{"compound": "zincblende GaSb", "space_group": "F-43m", "system": "under an applied pressure of 1 GPa", "lab value": "GaSb (F-43m) at ambient pressure: linear thermal expansion coefficient = 6.35 10⁻⁶/K (300 K, handbook value), Grüneisen parameter = 0.75 (high-temperature value, thermal expansion), heat capacity = 48.5 J/(mol K) (298.15 K), standard entropy = 18.18 cal/(mol K) (298.15 K)", "method": "DFT (PBEsol)", "mean linear thermal expansion coefficient at 300 K [10⁻⁶/K]": 5.399, "mean Grüneisen parameter at 300 K": 0.654, "heat capacity at constant pressure at 300 K [J/(mol K)]": 47.62, "entropy at 298.15 K [J/(mol K)]": 76.82}
{"compound": "amorphous B0.44Si0.39Ca0.17O1.61", "method": "r²SCAN+rVV10", "remark": "a learned potential made the glass", "vibrational entropy at 300 K [k_B per atom]": 1.77, "zero-point energy [meV/atom]": 109}
{"compound": "Ni2In3", "method": "r2SCAN meta-GGA", "volume change on forming from the elements [%]": -11.88, "heat of formation [kJ/mol]": -107.50, "energy above competing phases [kJ/mol]": -9.85}
{"compound": "cubic ZrRu3B", "space_group": "Pm-3m", "method": "r2SCAN meta-GGA", "energy above hull [meV/atom]": 8, "cohesive energy [eV/atom]": 6.65, "states at Fermi level [per eV per atom]": 0.42, "unenhanced Sommerfeld coefficient [mJ/(mol K²)]": 5.00, "density [g/cm³]": 9.74}
{"compound": "cubic PaPt5", "space_group": "F-43m", "method": "r2SCAN meta-GGA", "isochoric heat capacity (50 K) [J/(mol K)]": 79.8, "isochoric heat capacity (100 K) [J/(mol K)]": 120.0, "isochoric heat capacity (200 K) [J/(mol K)]": 140.4, "isochoric heat capacity (298 K) [J/(mol K)]": 145.2, "isochoric heat capacity (600 K) [J/(mol K)]": 148.8, "isochoric heat capacity (1000 K) [J/(mol K)]": 149.4}
{"compound": "monoclinic Ru4Ag2CuNi5", "space_group": "Cm", "system": "Cm atomic arrangement with 44% mixed pairs", "method": "PBEsol+DMFT", "electronic heat capacity coefficient γ [mJ/(mol K²)]": 96.76}
{"compound": "tetragonal CoAsO4", "space_group": "I41md", "method": "r²SCAN+U", "isochoric heat capacity (50 K) [J/(mol K)]": 4.2, "isochoric heat capacity (100 K) [J/(mol K)]": 25.8, "isochoric heat capacity (200 K) [J/(mol K)]": 69.0, "isochoric heat capacity (298 K) [J/(mol K)]": 97.8, "isochoric heat capacity (600 K) [J/(mol K)]": 132.6, "isochoric heat capacity (1000 K) [J/(mol K)]": 142.8}
{"compound": "amorphous Ge0.19Sb0.27Se0.54", "method": "r²SCAN+rVV10", "remark": "a learned potential made the glass", "vibrational entropy at 300 K [k_B per atom]": 5.17, "zero-point energy [meV/atom]": 23.8}
{"compound": "monoclinic BaMoO4", "space_group": "P21/m", "lab value": "BaMoO4 (I41/a): linear thermal expansion coefficient = 8.53 10⁻⁶/K (powder, 298 to 1273 K, high-temperature X-ray diffraction), heat capacity = 114.7 J/(mol K) (298 K), standard entropy = 36.3 cal/(mol K) (298 K)", "method": "r2SCAN meta-GGA", "lowest optical phonon at the zone centre (negative if imaginary) [cm⁻¹]": 48.09, "mean linear thermal expansion coefficient at 300 K [10⁻⁶/K]": 15.05, "mean Grüneisen parameter at 300 K": 0.746, "heat capacity at constant pressure at 300 K [J/(mol K)]": 117.30, "entropy at 298.15 K [J/(mol K)]": 157.92}
{"compound": "LaCoSi3", "space_group": "I4mm", "method": "r2SCAN meta-GGA", "energy above hull [meV/atom]": 0.0, "cohesive energy [eV/atom]": 5.15, "states at Fermi level [per eV per atom]": 0.37, "unenhanced Sommerfeld coefficient [mJ/(mol K²)]": 4.35, "density [g/cm³]": 5.60}
{"compound": "orthorhombic Sc3PdGa", "space_group": "Cmcm", "method": "r2SCAN meta-GGA", "energy above hull [meV/atom]": 86, "cohesive energy [eV/atom]": 4.42, "states at Fermi level [per eV per atom]": 0.54, "unenhanced Sommerfeld coefficient [mJ/(mol K²)]": 6.40, "density [g/cm³]": 5.25}
{"compound": "orthorhombic Rb2BaInSb2", "space_group": "Pmc21", "method": "r²SCAN+rVV10", "energy above hull [meV/atom]": 28, "cohesive energy [eV/atom]": 2.76, "states at Fermi level [per eV per atom]": 0.25, "unenhanced Sommerfeld coefficient [mJ/(mol K²)]": 3.54, "density [g/cm³]": 4.73, "formation energy with spin-orbit coupling [eV/atom]": -0.743}
{"compound": "tetragonal Nb6MoZn", "space_group": "I4/mmm", "method": "r2SCAN meta-GGA", "energy above hull [meV/atom]": 98, "cohesive energy [eV/atom]": 5.70, "states at Fermi level [per eV per atom]": 1.10, "unenhanced Sommerfeld coefficient [mJ/(mol K²)]": 20.72, "density [g/cm³]": 8.63}
{"compound": "Ba4PtAg", "space_group": "P4/mmm", "method": "r2SCAN meta-GGA", "energy above hull [meV/atom]": 71, "cohesive energy [eV/atom]": 3.19, "states at Fermi level [per eV per atom]": 0.68, "unenhanced Sommerfeld coefficient [mJ/(mol K²)]": 9.54, "density [g/cm³]": 5.82, "formation energy with spin-orbit coupling [eV/atom]": -0.384}
{"compound": "tetragonal LaIrCuGa2", "space_group": "P4/nmm", "method": "r2SCAN meta-GGA", "energy above hull [meV/atom]": 13, "cohesive energy [eV/atom]": 4.78, "states at Fermi level [per eV per atom]": 0.49, "unenhanced Sommerfeld coefficient [mJ/(mol K²)]": 5.75, "density [g/cm³]": 9.57, "formation energy with spin-orbit coupling [eV/atom]": -0.649}
{"compound": "orthorhombic SrThBr6", "space_group": "Pmma", "method": "r²SCAN+rVV10", "vibrational entropy (50 K) [J/(mol K)]": 59.2, "vibrational entropy (100 K) [J/(mol K)]": 151.2, "vibrational entropy (200 K) [J/(mol K)]": 274.4, "vibrational entropy (298 K) [J/(mol K)]": 351.2, "vibrational entropy (600 K) [J/(mol K)]": 488.8, "vibrational entropy (1000 K) [J/(mol K)]": 590.4}
{"compound": "wurtzite CdSe", "lab value": "standard entropy = 85.6 J/(mol K) (α, 298.15 K, second-law evaluation, uncertainty 5, Knudsen effusion vapour pressure)", "method": "DFT (PBEsol)", "entropy at 298.15 K [J/(mol K)]": 86.56}
{"compound": "rhombohedral Sc3N2", "space_group": "R-3m", "method": "r2SCAN meta-GGA", "energy above hull [meV/atom]": 24, "cohesive energy [eV/atom]": 6.07, "states at Fermi level [per eV per atom]": 0.51, "unenhanced Sommerfeld coefficient [mJ/(mol K²)]": 6.05, "density [g/cm³]": 3.80}
{"compound": "InAsO3", "space_group": "R3m", "method": "r²SCAN, harmonic", "ratio of the lowest phonon gap's upper edge to its lower (1 if there is no gap) by r2SCAN": 1.11, "zero-point energy by r2SCAN [meV per atom]": 63.0, "vibrational entropy at 298 K by r2SCAN [J/(mol K)]": 114.0}
{"compound": "Nb5H4", "space_group": "I4/m", "method": "r2SCAN meta-GGA", "energy above hull [meV/atom]": 27, "cohesive energy [eV/atom]": 4.85, "states at Fermi level [per eV per atom]": 0.20, "unenhanced Sommerfeld coefficient [mJ/(mol K²)]": 4.23, "density [g/cm³]": 7.65}
{"compound": "tetragonal ordered Li2PtCd0.5Zn0.5", "space_group": "P-4m2", "method": "r2SCAN meta-GGA", "energy above hull [meV/atom]": 0.0, "cohesive energy [eV/atom]": 3.05, "states at Fermi level [per eV per atom]": 0.26, "unenhanced Sommerfeld coefficient [mJ/(mol K²)]": 2.40, "density [g/cm³]": 8.44, "formation energy with spin-orbit coupling [eV/atom]": -0.504}
{"compound": "ilmenite-type MgGeO3", "space_group": "R-3", "lab value": "linear thermal expansion coefficient = 7.77 10⁻⁶/K (333 K, X-ray powder diffraction), linear thermal expansion coefficient = 6.84 10⁻⁶/K (in the basal plane, 315 K, X-ray powder diffraction); MgGeO3 (phase not stated): standard entropy = 70.5 J/(mol K) (298 K)", "method": "DFT (PBEsol)", "mean linear thermal expansion coefficient at 300 K [10⁻⁶/K]": 7.488, "thermal expansion coefficient across the c axis at 300 K [10⁻⁶/K]": 6.678, "thermal expansion coefficient along the c axis at 300 K [10⁻⁶/K]": 9.106, "mean Grüneisen parameter at 300 K": 1.299, "heat capacity at constant pressure at 300 K [J/(mol K)]": 90.30, "entropy at 298.15 K [J/(mol K)]": 71.20}
{"compound": "monoclinic ordered BaTe0.25Se0.25S0.5", "space_group": "P2/m", "method": "r²SCAN+rVV10", "isochoric heat capacity (50 K) [J/(mol K)]": 24.8, "isochoric heat capacity (100 K) [J/(mol K)]": 40.2, "isochoric heat capacity (200 K) [J/(mol K)]": 47.0, "isochoric heat capacity (298 K) [J/(mol K)]": 48.6, "isochoric heat capacity (600 K) [J/(mol K)]": 49.6, "isochoric heat capacity (1000 K) [J/(mol K)]": 49.8}
{"compound": "tetragonal CaPt2O4", "space_group": "P42/mmc", "method": "r2SCAN meta-GGA", "energy above hull [meV/atom]": 119, "cohesive energy [eV/atom]": 4.87, "states at Fermi level [per eV per atom]": 0.64, "unenhanced Sommerfeld coefficient [mJ/(mol K²)]": 10.64, "density [g/cm³]": 8.89, "formation energy with spin-orbit coupling [eV/atom]": -1.349}